* tetragonal Cs<sub>2</sub>RbTaOF<sub>5</sub> (I4mm, no. 107): PET-OMat-S (machine-learned potential) volume 22.0 Å³/atom
* rhombohedral La<sub>7</sub>CuBr<sub>12</sub> (R-3, no. 148): r2SCAN+rVV10 volume 34.2 Å³/atom
* tetragonal Ag<sub>4</sub>Sc (I4/m, no. 87): DFT (PBEsol) volume 17.2 Å³/atom; vs experiment: volume = 17.58 Å³/atom (diffraction)
* orthorhombic TaNbWSi<sub>6</sub> (Fmm2, no. 42): DFT (PBEsol) volume 14.1 Å³/atom
* Y4Pd3Cu (Pmm2): DFT (r2SCAN) volume 22.2 Å³/atom
* trigonal InAl<sub>3</sub>B<sub>2</sub>N<sub>6</sub> (P3m1, no. 156), at a pressure of 10 GPa: DFT (PBEsol) volume 9.3 Å³/atom
* rhombohedral InBPSb (R3m, no. 160), uniaxial strain ε = -0.5% along [0001]: DFT (PBEsol) volume 21.4 Å³/atom
* tetragonal MgY<sub>2</sub>ScO (P4/mmm, no. 123): DFT (PBEsol) volume 20.4 Å³/atom
* orthorhombic MgGeSbAs (I2<sub>1</sub>2<sub>1</sub>2<sub>1</sub>, no. 24), superlattice, 3/3 stacking: DFT (r2SCAN) volume 27.8 Å³/atom
* Ru2AlSi (Fm-3m), -0.5% uniaxial strain along [110]: hybrid DFT (HSE06) volume 12.5 Å³/atom
* Mg5Pd3 (Cmmm): DFT (r2SCAN) volume 16.8 Å³/atom
* CaAgRuF6 (P42nm): DFT (r2SCAN) volume 15.1 Å³/atom
* orthorhombic Sr<sub>2</sub>Cu<sub>3</sub>O<sub>5</sub> (Cmmm, no. 65), uniaxial strain ε = -0.8% along [100]: DFT (PBEsol) volume 12.9 Å³/atom
* tetragonal Ag<sub>12</sub>In<sub>3</sub>Sn (P4/mmm, no. 123): TM volume 17.9 Å³/atom
* tetragonal ordered Ge<sub>0.9</sub>Si<sub>0.1</sub> (I-4, no. 82): DFT (r2SCAN) volume 22.5 Å³/atom
* tetragonal Y<sub>4</sub>HfIr<sub>5</sub> (P4/mmm, no. 123): DFT (r2SCAN) volume 19.4 Å³/atom